{"formula": "Br7Tl3V", "sg": "C2", "xc": "r2SCAN+U+rVV10", "Fermi-level DOS projected onto Tl 6s orbitals (per eV per Tl atom)": 0.12, "Fermi-level DOS projected onto Tl 6p orbitals (per eV per Tl atom)": 0.011, "Fermi-level DOS projected onto V 3d orbitals (per eV per V atom)": 0.092, "Fermi-level DOS projected onto Br 4p orbitals (per eV per Br atom)": 0.10}
{"formula": "B4HfNb", "sg": "P6/mmm", "xc": "r2SCAN meta-GGA", "modulus of rigidity [GPa]": 234, "modulus of elasticity [GPa]": 548, "transverse contraction ratio": 0.17, "crystal density [g/cc]": 9.13, "hydrostatic bulk modulus [GPa]": 275, "universal anisotropy index (5G_V/GR + KV/KR − 6)": 0.16, "experimental value": "Nb0.5Hf0.5B2 (alloy, P6/mmm): Young's modulus = 586 GPa (97.4% dense, micro-indentation at 3 N)"}
{"formula": "CoO", "sg": "P63mc", "xc": "DFT (PBEsol)", "remark": "not the ground state", "formation energy per atom [eV atom⁻¹]": -0.63, "experimental value": "CoO (Fm-3m): formation enthalpy = -237.9 kJ/mol, or -1.233 eV/atom"}
{"formula": "BeS4Zn3", "sg": "R3m", "xc": "r2SCAN meta-GGA", "volume per atom [Å^3/atom]": 18.3}
{"formula": "AlNb2Ti3", "sg": "Cmmm", "xc": "r2SCAN meta-GGA", "total magnetic moment per atom [μ_B/atom]": 0.00}
{"formula": "C8H5ClO3", "sg": "P21/c", "xc": "r2SCAN+rVV10", "average electron effective mass [m0]": 12.00}
{"formula": "AuGaS2", "sg": "R-3m", "case": "at 300 K", "xc": "r2SCAN meta-GGA", "frequency ω at which the normalized cumulative κL of 100 nm grains reaches 50% [1/cm]": 70, "frequency ω at which the normalized cumulative κL of 100 nm grains reaches 90% [1/cm]": 200}
{"formula": "scheelite NbO4Y", "case": "Nb-on-Y antisite (Nb_Y)", "xc": "r2SCAN with HSE06 band edges", "remark": "further charges may be stable", "ZPL for capture of a valence-band hole (initial charge state +1) [eV]": 3.47, "reorganization energy for hole capture by the q = +1 defect [eV]": 0.84, "average phonon energy for hole capture in charge state +1 [meV]": 78, "lower limit on the Huang–Rhys factor for hole capture by a center of charge +1": 10.8, "classical barrier ΔEb for non-radiative hole capture in the +1 charge state [eV]": 2.06, "Eem (radiative h⁺ capture, initial charge +1) [eV]": 2.63}
{"formula": "argyrodite Ag7PS6", "case": "Cd on the Ag site (Cd_Ag), site 12b at 0.02 0.35 0.32", "xc": "DD-RSH-CAM", "(+/0) CTL above the VBM [eV]": 2.26, "(+/0) CTL below the CBM [eV]": 0.01}
{"formula": "SnPS3", "sg": "R-3", "xc": "DD-r2SCANH", "calculated band gap Eg [eV]": 2.33}
{"formula": "AsCd2Ge2P3", "sg": "C2", "xc": "r2SCAN+SOC", "remark": "The undoped crystal's own electrons and holes change the coefficient by 10 μV/K or more up to 10¹⁸ per cm³ at 900 K, and the second set's often at heavier doping and lower temperature too. Those values hang on the gap, and on giving electrons and holes the same relaxation time. r2SCAN usually makes a gap too narrow. HSE06 gives these bands a gap of 1.34 eV", "ratio of electrical conductivity to relaxation time along the highest-conductivity axis at 600 K without doping [×10¹⁸ per Ω m s]": 0.00032, "ratio of electrical conductivity to relaxation time along the highest-conductivity axis at 900 K without doping [×10¹⁸ per Ω m s]": 0.013, "undoped σ/τ along the second-best conducting axis at 600 K [×10¹⁸ per Ω m s]": 0.00026, "undoped σ/τ along the second-best conducting axis at 900 K [×10¹⁸ per Ω m s]": 0.011, "undoped σ/τ along the least conducting axis at 600 K [×10¹⁸ per Ω m s]": 0.00024, "undoped σ/τ along the least conducting axis at 900 K [×10¹⁸ per Ω m s]": 0.011}
{"formula": "AgLa2Pt4Sn3", "sg": "P-4m2", "xc": "r2SCAN meta-GGA", "intraband plasma frequency [eV]": 4.04, "square root of the mean-square Fermi velocity [×10⁵ m/s]": 5.20, "ρ0 × λ [×10⁻¹⁶ Ω m²]": 17.1, "lowest free-carrier plasma energy [eV]": 2.70, "max. plasma freq. [eV]": 4.56, "figure of merit ρλ along the optimal transport axis [×10⁻¹⁶ Ω m²]": 13.7}
{"formula": "amorphous Hf59Si26Sc15 oxynitride with 43% N", "xc": "r2SCAN with HSE06's shift", "remark": "a learned potential made the glass", "calculated Eg (Tauc) [eV]": 3.864, "refractive index at 633 nm": 2.234}
{"formula": "C16H16ClNO2S2", "sg": "Pc", "xc": "r2SCAN+rVV10", "volume per atom [Å^3/atom]": 9.8}
{"formula": "Cu2O2Sr", "sg": "I41/amd", "case": "+1.5% biaxial strain in the (110) plane, other dimensions held", "xc": "DFT (PBEsol)", "energy difference ΔE with respect to the unstrained lattice [meV atom⁻¹]": 3.668}
{"formula": "Ca4O19Ta6", "sg": "I23", "xc": "r2SCAN meta-GGA", "formation energy per atom [eV atom⁻¹]": -3.19}